Computed values

r2SCAN+rVV10 predicts that the Pd(111)/Sr-ended orthorhombic perovskite-structured SrSnO$_{3}$(010) interface (remark: this method failed a lab check: a work of adhesion's change between two substrates) has a work of separation of 1.07 J/m², a work of adhesion (at most twice the metal's surface energy) of 1.07 J/m² and a contact angle of 116 degrees. r2SCAN+SOC predicts that CoPt$_{5}$Bi (P4/mmm) has an orbital moments (spins along c, Co) of 0.030 μB. r²SCAN gives Sr$_{2}$Zn$_{3}$In$_{5}$ (P$\bar{4}$m2) an electrons per atom (filled shells, Zn 3d) of 10, a band centre from the Fermi level (filled shells, Zn 3d) of -7.41 eV, an electrons per atom (filled shells, In 5s) of 1.3, a band centre from the Fermi level (filled shells, In 5s) of -5.61 eV, an electrons per atom (filled shells, In 5p) of 2.5 and a band centre from the Fermi level (filled shells, In 5p) of -2.79 eV. r²SCAN predicts that ScZr$_{2}$InB (P4/mmm) has a states at the Fermi level of 0.49 per eV per atom. GW (G₀W₀@r2SCAN) predicts that Cs2TlFeF6 (Fm-3m) has a computed band gap of 5.24 eV. r²SCAN predicts that Y2NiGa3 (P3m1) has a plasma frequency of 3.00 eV, a rms Fermi velocity of 4.35 ×10⁵ m/s, a resistivity times mean free path of 25.1 ×10⁻¹⁶ Ω m², a lowest plasma frequency of 2.65 eV, a highest plasma frequency of 3.16 eV and a resistivity times mean free path along best axis of 21.7 ×10⁻¹⁶ Ω m². r²SCAN predicts that blossite (Cu$_{2}$V$_{2}$O$_{7}$) has a largest spin moment within a sphere of 0.65 μB, a mean spin splitting in the top 1 eV of filled states of 0.015 eV, a mean spin splitting in the bottom 1 eV of empty states of 0.009 eV and a best other order less best altermagnet of 2.2 meV per magnetic atom. In experiments on it, the ordered moment is 0.84 μB (for Cu, 5 K, neutron powder diffraction). rMGGAC predicts that ZrAuGa (F-43m) (+0.75% uniaxial strain along [001]) has a computed band gap of 0.52 eV.